| Formula | Space group | Case | experiment | Method | Remark | Result |
|---|---|---|---|---|---|---|
| monoclinic RbTlBi<sub>2</sub>O<sub>4</sub> | C2 | - | - | DFT (r2SCAN) | - | E<sub>form</sub> -1.2 eV atom⁻¹ |
| orthorhombic CoFe<sub>5</sub>O<sub>8</sub> | P222<sub>1</sub> | - | - | r²SCAN+U | - | computed minimum direct band gap 0.92 eV |
| Lu7Y2Pd5Cu2 | P4mm | - | - | DFT (r2SCAN) | the magnetic order is undecided | magnetization M 0.0 Bohr magnetons per atom |
| tetragonal K<sub>2</sub>LiCaAu | P4/nmm | - | - | time-dependent r²SCAN | - | position of the main maximum of −Im(1/ε) in TD-DFT 3.8 eV |
| trigonal trimagnesium diantimonide | P-3m1 | - | - | DFT (PBEsol) | without LO-TO splitting | top zone-centre optical mode 246 1/cm |
| LiClO4 | P-43m | - | - | hybrid DFT (HSE06) | - | computed minimum direct band gap 8.50 eV |
| monoclinic NaYSe<sub>2</sub> | C2/m | - | - | DFT (r2SCAN) | - | ρ 4.45 g/cm3; cohesive energy (E<sub>coh</sub>) 4.52 eV atom⁻¹ |
| orthorhombic lanthanum orthochromite | Pnma | - | optical gap 3.4 eV (orthorhombic, optical measurement) | PBEsol+DMFT at 600 K, paramagnetic | - | highest DMFT-calculated instantaneous local moment along the quantization axis 3.03 Bohr magnetons; largest long-lived local moment of the paramagnet along a single axis from dynamical mean-field theory 2.9 Bohr magnetons; computed energy gap of the paramagnetic state from dynamical mean-field theory 2.5 eV |
| Li2IrN | Immm | - | - | DFT (r2SCAN) | - | magnetization M 0.0 Bohr magnetons per atom |
| Hf2Zr3S10 | C2/m | sheet, 1 layer | - | PET-OMAD-S+D3(BJ) (machine-learned potential) | - | E<sub>form</sub> -1.5 eV atom⁻¹ |
| orthorhombic Cu<sub>2</sub>HfCl<sub>4</sub>F<sub>2</sub> | Fmmm | - | - | DFT (r2SCAN) | - | volume per atom 24 A^3/atom |
| KSnCl3 | Pnma | - | - | hybrid DFT (HSE06) | - | computed minimum direct band gap 4.11 eV |
| rock-salt LaS | Fm-3m | - | volume 24.24 Å³/atom (diffraction) | PBEsol, at 300 K with vibrations | - | V(300 K) from PBEsol including phonons 24.69 A^3/atom |
| Ca2FeP2 | Ibam | - | - | DFT (r2SCAN) | - | volume per atom 21 A^3/atom |
| tetragonal mercury difluoride | I4<sub>1</sub>/amd | - | HgF2 (cubic, Fm-3m): formation enthalpy -421 kJ/mol | DFT (PBE) | - | E<sub>form</sub> -1.4 eV atom⁻¹ |
| triclinic Cs<sub>2</sub>KOF | P-1 | - | - | hybrid DFT (HSE06) | - | computed band-gap energy 2.6 eV |
| 2H-LiTaSe2 | P63/mmc | - | - | DFT (r2SCAN) | - | volume per atom 18 A^3/atom |
| rhombohedral TiVC<sub>2</sub> | R-3m | - | - | DFT (r2SCAN) | - | E<sub>form</sub> -0.8 eV atom⁻¹ |
| triclinic Na<sub>2</sub>C<sub>2</sub>O<sub>4</sub>(CO<sub>3</sub>) | P-1 | - | - | DFT (PBEsol) | - | magnetization M 0.0 Bohr magnetons per atom |
| β-NaS | P63/mmc | temperature: 300 | NaS (R-3m): volume 26.23 Å³/atom (diffraction) | self-consistent phonons (a learned potential corrected by PBEsol, on DFT's structure as the potential relaxed it when warm) | - | lowest static phonon frequency in the superlattice at room temperature (SCPH, PBEsol-corrected potential) 35 1/cm; static frequency ω of the lowest-lying unit-cell-doubling phonon at room temperature by SCPH on a PBEsol-corrected potential 35 1/cm; static frequency of the lowest zone-center optical phonon at room temperature (SCPH, PBEsol-corrected potential) 57 1/cm; anharmonicity measure σ^A at room temperature (SCPH, structure relaxed with a PBEsol-corrected MLIP) 0.32; V<sub>atom</sub> (300 K, SCPH, PBEsol-corrected machine-learned force field) 22.31 A^3/atom; F<sub>vib</sub>(300 K) from SCPH with a PBEsol-corrected MLIP -21.4 meV per atom |
| monoclinic CuSc<sub>2</sub>TiO<sub>6</sub> | P2<sub>1</sub>/c | - | - | r²SCAN+U | - | magnetization M 0.0 Bohr magnetons per atom |
| monoclinic NaVWO<sub>6</sub> | Cm | - | - | r²SCAN+rVV10 | - | magnetization M 0.0 Bohr magnetons per atom |
| trigonal BaPbSn | P3m1 | - | - | r²SCAN, from the elastic constants | - | polycrystalline longitudinal sound velocity 2.93 km/s; polycrystalline transverse sound velocity 1.65 km/s; θ<sub>D</sub> from the elastic constants C<sub>ij</sub> 157 K |
| hexagonal UNi<sub>3</sub>Al<sub>2</sub> | P6/mmm | non-spin-polarized | - | DFT (r2SCAN) | - | E<sub>form</sub> -0.3 eV atom⁻¹ |